RPBE predicts that CaSO4 in P-6 (compare: structure) has a GGA-RPBE atomic volume of 13.46 Å³/atom and a ΔE$_{f}$ (RPBE) of -1.499 eV atom⁻¹. As measured, CaSO4 (Cmcm) has a volume of 12.73 Å³/atom (diffraction) and a formation enthalpy of -1434 kJ/mol, or -2.477 eV/atom (high-temperature oxide melt solution calorimetry).